compound, symmetry, experiment, theory, remark, result
MoW3, No. 123, -, r²SCAN, -, isochoric heat capacity (50 K) 21.6 J/(mol K); isochoric heat capacity (100 K) 61.2 J/(mol K); isochoric heat capacity (200 K) 87.2 J/(mol K); isochoric heat capacity (298 K) 94.0 J/(mol K); isochoric heat capacity (600 K) 98.4 J/(mol K); isochoric heat capacity (1000 K) 99.2 J/(mol K)
Ge2LaZn2, No. 139, -, r²SCAN, -, energy above hull 22 meV/atom; cohesive energy 3.44 eV/atom; states at Fermi level 0.38 per eV per atom; unenhanced Sommerfeld coefficient 4.50 mJ/(mol K²); density 6.94 g/cm³
Zr2PtSi2, C2/m, -, r²SCAN, -, energy above hull 40 meV/atom; cohesive energy 6.37 eV/atom; states at Fermi level 0.46 per eV per atom; unenhanced Sommerfeld coefficient 5.40 mJ/(mol K²); density 8.42 g/cm³; formation energy with spin-orbit coupling -1.088 eV/atom
Ge3Ni12W, No. 123, -, r²SCAN, -, energy above hull 26 meV/atom; cohesive energy 4.89 eV/atom; states at Fermi level 0.58 per eV per atom; unenhanced Sommerfeld coefficient 21.9 mJ/(mol K²); density 10.25 g/cm³; formation energy with spin-orbit coupling -0.174 eV/atom
MgO4W, No. 63, "MgO4W (P2/c): linear thermal expansion coefficient 8.26 10⁻⁶/K (along b, 303 to 873 K, high-temperature powder XRD), heat capacity 109.08 J/(mol K) (298.15 K, low-temperature calorimetry); MgO4W (monoclinic, P2/c): standard entropy 101.2 J/(mol K) (298 K)", GGA-PBEsol, -, lowest optical phonon at the zone centre (negative if imaginary) 87.93 cm⁻¹; mean electronic relative permittivity 3.265; mean linear thermal expansion coefficient at 300 K 11.16 10⁻⁶/K; mean Grüneisen parameter at 300 K 0.819; heat capacity at constant pressure at 300 K 111.30 J/(mol K); entropy at 298.15 K 118.62 J/(mol K)
BeCdS2, No. 33, -, r²SCAN, -, vibrational entropy (50 K) 11.6 J/(mol K); vibrational entropy (100 K) 32.0 J/(mol K); vibrational entropy (200 K) 71.2 J/(mol K); vibrational entropy (298 K) 102.0 J/(mol K); vibrational entropy (600 K) 165.2 J/(mol K); vibrational entropy (1000 K) 214.8 J/(mol K)
C3Sc2U, No. 71, -, r²SCAN, -, energy above hull 0.0 meV/atom; cohesive energy 6.64 eV/atom; states at Fermi level 0.10 per eV per atom; unenhanced Sommerfeld coefficient 1.50 mJ/(mol K²); density 7.32 g/cm³; formation energy with spin-orbit coupling -0.620 eV/atom
amorphous Mo55Ni17Ti17Co11, -, -, r²SCAN, a learned potential made the glass; some cells are partly ordered, vibrational entropy at 300 K 3.85 k_B per atom; zero-point energy 33.0 meV/atom
Ba4CrNb3O12, No. 229, -, r²SCAN+U, -, energy above hull 16 meV/atom; states at Fermi level 0.19 per eV per atom; unenhanced Sommerfeld coefficient 9.0 mJ/(mol K²); density 6.60 g/cm³
Au2Si2U, No. 129, "Au2Si2U (I4/mmm): Sommerfeld coefficient 180 mJ/(mol K²) (roughly, in the magnetically ordered state, from the heat capacity, on a single crystal)", r²SCAN, -, energy above hull 40 meV/atom; cohesive energy 4.68 eV/atom; states at Fermi level 0.44 per eV per atom; unenhanced Sommerfeld coefficient 5.25 mJ/(mol K²); density 12.01 g/cm³; formation energy with spin-orbit coupling -0.364 eV/atom
Cu3Ni2Zn4, No. 12, -, r²SCAN, -, energy above hull 22 meV/atom; cohesive energy 3.13 eV/atom; states at Fermi level 0.29 per eV per atom; unenhanced Sommerfeld coefficient 6.12 mJ/(mol K²); density 8.80 g/cm³
Ca2Pt4CuGe3, P-4m2, -, r²SCAN, -, energy above hull 4 meV/atom; cohesive energy 5.03 eV/atom; states at Fermi level 0.53 per eV per atom; unenhanced Sommerfeld coefficient 12.6 mJ/(mol K²); density 10.38 g/cm³; formation energy with spin-orbit coupling -0.764 eV/atom
AgLa5Sn2, No. 139, -, r²SCAN, -, energy above hull 116 meV/atom; cohesive energy 4.14 eV/atom; states at Fermi level 1.02 per eV per atom; unenhanced Sommerfeld coefficient 19.20 mJ/(mol K²); density 7.05 g/cm³; formation energy with spin-orbit coupling -0.507 eV/atom
Ag6Ga2Mg, No. 12, -, r²SCAN, -, energy above hull 23 meV/atom; cohesive energy 2.77 eV/atom; states at Fermi level 0.27 per eV per atom; unenhanced Sommerfeld coefficient 5.67 mJ/(mol K²); density 8.77 g/cm³
CrPU, No. 11, -, r²SCAN, -, energy above hull 195 meV/atom; cohesive energy 4.81 eV/atom; states at Fermi level 0.68 per eV per atom; unenhanced Sommerfeld coefficient 4.83 mJ/(mol K²); density 10.99 g/cm³; formation energy with spin-orbit coupling -0.700 eV/atom
Cr4CuSe8, No. 216, -, r²SCAN, -, energy above hull 22 meV/atom; cohesive energy 3.61 eV/atom; states at Fermi level 0.42 per eV per atom; unenhanced Sommerfeld coefficient 12.7 mJ/(mol K²); density 5.59 g/cm³
UPdAs2, P4/nmm, -, r²SCAN, -, energy above hull 0.0 meV/atom; cohesive energy 4.63 eV/atom; states at Fermi level 0.43 per eV per atom; unenhanced Sommerfeld coefficient 4.00 mJ/(mol K²); density 10.6 g/cm³; formation energy with spin-orbit coupling -0.817 eV/atom
Au4Ca2CuGa3, No. 115, -, r²SCAN, -, energy above hull 39 meV/atom; cohesive energy 3.57 eV/atom; states at Fermi level 0.41 per eV per atom; unenhanced Sommerfeld coefficient 9.8 mJ/(mol K²); density 9.48 g/cm³; formation energy with spin-orbit coupling -0.558 eV/atom
GaIn6Zn, No. 38, -, r²SCAN, -, cohesive energy 2.26 eV/atom; states at Fermi level 0.41 per eV per atom; unenhanced Sommerfeld coefficient 7.76 mJ/(mol K²); density 7.13 g/cm³
Au2Cu2Pd, No. 36, -, r²SCAN, -, energy above hull 64 meV/atom; cohesive energy 3.80 eV/atom; states at Fermi level 0.32 per eV per atom; unenhanced Sommerfeld coefficient 3.80 mJ/(mol K²); density 14.03 g/cm³; formation energy with spin-orbit coupling -0.060 eV/atom
BiPt5Zn, No. 123, -, r²SCAN, -, energy above hull 53 meV/atom; cohesive energy 4.84 eV/atom; states at Fermi level 0.48 per eV per atom; unenhanced Sommerfeld coefficient 7.91 mJ/(mol K²); density 17.08 g/cm³; formation energy with spin-orbit coupling -0.182 eV/atom
Al3TaTi2, No. 65, -, PBEsol+DMFT, -, electronic heat capacity coefficient γ 10.314 mJ/(mol K²)
Ge5La2Ni3, No. 72, -, r²SCAN, -, energy above hull 10 meV/atom; cohesive energy 4.81 eV/atom; states at Fermi level 0.35 per eV per atom; unenhanced Sommerfeld coefficient 8.3 mJ/(mol K²); density 7.69 g/cm³
CrNi2Pt9, No. 123, -, r²SCAN, -, energy above hull 11 meV/atom; cohesive energy 5.50 eV/atom; states at Fermi level 1.27 per eV per atom; unenhanced Sommerfeld coefficient 36.0 mJ/(mol K²); density 18.43 g/cm³; formation energy with spin-orbit coupling -0.160 eV/atom
Cu2Mg11O13, No. 12, -, r²SCAN, -, isochoric heat capacity (50 K) 21 J/(mol K); isochoric heat capacity (100 K) 130 J/(mol K); isochoric heat capacity (200 K) 364 J/(mol K); isochoric heat capacity (298 K) 486 J/(mol K); isochoric heat capacity (600 K) 601 J/(mol K); isochoric heat capacity (1000 K) 632 J/(mol K)
Ba4Nb2O9, No. 176, -, r²SCAN, -, isochoric heat capacity (50 K) 90 J/(mol K); isochoric heat capacity (100 K) 172 J/(mol K); isochoric heat capacity (200 K) 266 J/(mol K); isochoric heat capacity (298 K) 309 J/(mol K); isochoric heat capacity (600 K) 354 J/(mol K); isochoric heat capacity (1000 K) 366 J/(mol K)
InN4Y3, No. 166, -, "PET-MAD, harmonic, on a structure that the potential relaxed and DFT didn't", -, ratio of the lowest phonon gap's upper edge to its lower (1 if there is no gap) by a learned potential 1; zero-point energy by a learned potential 53.2 meV per atom; vibrational entropy at 298 K by a learned potential 180.0 J/(mol K)
NSnSr3, No. 194, -, r²SCAN+rVV10, -, energy above hull 25 meV/atom; cohesive energy 3.62 eV/atom; states at Fermi level 0.59 per eV per atom; unenhanced Sommerfeld coefficient 6.95 mJ/(mol K²); density 4.50 g/cm³; formation energy with spin-orbit coupling -0.806 eV/atom
NiPdSe, Pnma, -, r²SCAN, -, energy above hull 71 meV/atom; cohesive energy 3.95 eV/atom; states at Fermi level 0.56 per eV per atom; unenhanced Sommerfeld coefficient 3.96 mJ/(mol K²); density 9.18 g/cm³
Ge3Pt2W, No. 26, -, r²SCAN, -, energy above hull 77 meV/atom; cohesive energy 5.42 eV/atom; states at Fermi level 0.20 per eV per atom; unenhanced Sommerfeld coefficient 2.76 mJ/(mol K²); density 13.75 g/cm³; formation energy with spin-orbit coupling -0.231 eV/atom
amorphous Si55Al45 oxynitride with 31% N, -, -, r²SCAN+rVV10, a learned potential made the glass, vibrational entropy at 300 K 1.48 k_B per atom; zero-point energy 101 meV/atom
Ag2Mg3P4Zn2, No. 164, -, r²SCAN, -, energy above hull 200 meV/atom; cohesive energy 2.78 eV/atom; states at Fermi level 0.09 per eV per atom; unenhanced Sommerfeld coefficient 2.3 mJ/(mol K²); density 4.55 g/cm³